Calculated properties

Compound, Space group, Method, Remark, Result, measured
hexagonal Y3CuSiSe7, #173, DFT (r2SCAN), -, band gap pressure coefficient -50.7 meV/GPa; calculated slope of Eg versus the natural logarithm of volume 2.96 eV; calculated dE_g^dir/d ln V 2.46 eV; bulk modulus of elasticity 58.3 GPa, -
orthorhombic indium tin molybdenum oxide (In2SnMoO8), #65, DFT (r2SCAN), -, band gap pressure coefficient 15.2 meV/GPa; calculated slope of Eg versus the natural logarithm of volume -2.72 eV; calculated dE_g^dir/d ln V -2.68 eV; bulk modulus of elasticity 179 GPa, -
tetragonal zinc chromium sulfide (ZnCr5S8), #119, DFT (r2SCAN), -, band gap pressure coefficient 18.5 meV/GPa; calculated slope of Eg versus the natural logarithm of volume -1.69 eV; calculated dE_g^dir/d ln V -1.55 eV; d ln M/d ln V 0.32; bulk modulus of elasticity 91.4 GPa, -
monoclinic barium vanadium fluoride (BaVF7), #11, DFT (r2SCAN), -, band gap pressure coefficient -21.3 meV/GPa; calculated slope of Eg versus the natural logarithm of volume 0.91 eV; calculated dE_g^dir/d ln V 0.34 eV; bulk modulus of elasticity 42.6 GPa, -
rhombohedral barium calcium vanadium oxide (BaCa6V4O17), #166, DFT (r2SCAN), -, band gap pressure coefficient 11.0 meV/GPa; calculated slope of Eg versus the natural logarithm of volume -0.98 eV; calculated dE_g^dir/d ln V -0.97 eV; bulk modulus of elasticity 89.1 GPa, -
hexagonal potassium selenide (K2Se2), #189, r2SCAN+rVV10, -, band gap pressure coefficient -45.6 meV/GPa; calculated slope of Eg versus the natural logarithm of volume 0.87 eV; calculated dE_g^dir/d ln V -0.48 eV; bulk modulus of elasticity 19.1 GPa, -
orthorhombic rubidium lutetium zinc sulfide (RbLuZnS3), #63, r2SCAN+rVV10, -, band gap pressure coefficient -66.3 meV/GPa; calculated slope of Eg versus the natural logarithm of volume 2.21 eV; calculated dE_g^dir/d ln V 1.54 eV; bulk modulus of elasticity 33.3 GPa, -
C14H6CaCuN2O8, P21/c, r2SCAN+rVV10, -, band gap pressure coefficient 2.0 meV/GPa; calculated slope of Eg versus the natural logarithm of volume -0.05 eV; calculated dE_g^dir/d ln V 1.82 eV; bulk modulus of elasticity 23.5 GPa, -
monoclinic BiSbF8, #11, r2SCAN+rVV10, -, band gap pressure coefficient -23.2 meV/GPa; calculated slope of Eg versus the natural logarithm of volume 0.85 eV; calculated dE_g^dir/d ln V 0.60 eV; bulk modulus of elasticity 36.4 GPa, -
cubic magnesium cadmium oxide (MgCd3O4), #215, DFT (r2SCAN), -, band gap pressure coefficient 4.7 meV/GPa; calculated slope of Eg versus the natural logarithm of volume -0.53 eV; calculated dE_g^dir/d ln V -1.04 eV; bulk modulus of elasticity 112 GPa, -
orthorhombic BaCaPb intermetallic, #62, DFT (r2SCAN), -, band gap pressure coefficient -25.6 meV/GPa; calculated slope of Eg versus the natural logarithm of volume 0.70 eV; calculated dE_g^dir/d ln V 0.84 eV; bulk modulus of elasticity 27.6 GPa, -
Ca4Mn3O10, Pbca, r2SCAN+U, -, band gap pressure coefficient 21.9 meV/GPa; calculated slope of Eg versus the natural logarithm of volume -3.77 eV; calculated dE_g^dir/d ln V -4.05 eV; d ln M/d ln V 0.50; bulk modulus of elasticity 172 GPa, -
monoclinic zinc nickel aluminum oxide (ZnNiAlO4), #15, r2SCAN+U, -, band gap pressure coefficient 1.8 meV/GPa; calculated slope of Eg versus the natural logarithm of volume -0.35 eV; calculated dE_g^dir/d ln V -0.67 eV; d ln M/d ln V 1.04; bulk modulus of elasticity 200 GPa, -
monoclinic SnN2F2, #8, r2SCAN+rVV10, -, band gap pressure coefficient -100 meV/GPa; calculated slope of Eg versus the natural logarithm of volume 0.95 eV; bulk modulus of elasticity 9.5 GPa, -
FeAlF6, P-31c, r2SCAN+U, -, band gap pressure coefficient -23.0 meV/GPa; calculated slope of Eg versus the natural logarithm of volume 1.31 eV; calculated dE_g^dir/d ln V 1.32 eV; d ln M/d ln V 0.00; bulk modulus of elasticity 57.1 GPa, -
Fe23O25, P-1, r2SCAN+U, -, band gap pressure coefficient -6.8 meV/GPa; calculated slope of Eg versus the natural logarithm of volume 1.14 eV; d ln M/d ln V 0.10; bulk modulus of elasticity 169 GPa, "Fe0.92O (alloy, rock-salt (B1), Fm-3m): bulk modulus = 147 GPa (298 K, isothermal, pressure derivative fixed at 4, diamond-anvil x-ray diffraction)"
Ba2HfVO6, I4/mmm, r2SCAN+U, -, band gap pressure coefficient -16.1 meV/GPa; calculated slope of Eg versus the natural logarithm of volume 2.73 eV; calculated dE_g^dir/d ln V 2.73 eV; d ln M/d ln V 0.63; bulk modulus of elasticity 170 GPa, -
CsPH2, Imm2, r2SCAN+rVV10, -, band gap pressure coefficient -205 meV/GPa; calculated slope of Eg versus the natural logarithm of volume 2.17 eV; calculated dE_g^dir/d ln V 2.51 eV; bulk modulus of elasticity 10.6 GPa, -
triclinic Zr2Te4O11Cl2, #2, r2SCAN+rVV10, -, band gap pressure coefficient -24.6 meV/GPa; calculated slope of Eg versus the natural logarithm of volume 0.77 eV; calculated dE_g^dir/d ln V 1.13 eV; bulk modulus of elasticity 31.3 GPa, -
monoclinic CuMnO2, -, r2SCAN+U, -, band gap pressure coefficient 9.7 meV/GPa; calculated slope of Eg versus the natural logarithm of volume -1.08 eV; calculated dE_g^dir/d ln V -0.88 eV; d ln M/d ln V 0.25; bulk modulus of elasticity 112 GPa, "bulk modulus = 116 GPa (monoclinic distorted delafossite, powder, synchrotron XRD in diamond anvil cell)"
GeSb2Te4, R3m, r2SCAN+rVV10, -, band gap pressure coefficient -112 meV/GPa; calculated slope of Eg versus the natural logarithm of volume 3.37 eV; bulk modulus of elasticity 30.2 GPa, -
PuBr3-type NdBr3, -, r2SCAN+rVV10, 4f levels left out, band gap pressure coefficient -138 meV/GPa; calculated slope of Eg versus the natural logarithm of volume 3.01 eV; calculated dE_g^dir/d ln V 1.65 eV; bulk modulus of elasticity 21.9 GPa, -
monoclinic lanthanum silver oxide (La3AgO6), #10, DFT (r2SCAN), -, band gap pressure coefficient 20.9 meV/GPa; calculated slope of Eg versus the natural logarithm of volume -2.37 eV; calculated dE_g^dir/d ln V -2.47 eV; bulk modulus of elasticity 113 GPa, -
orthorhombic barium palladium selenide (BaPdSe2), #63, r2SCAN+rVV10, -, band gap pressure coefficient -100 meV/GPa; calculated slope of Eg versus the natural logarithm of volume 4.22 eV; calculated dE_g^dir/d ln V 4.19 eV; bulk modulus of elasticity 42.1 GPa, -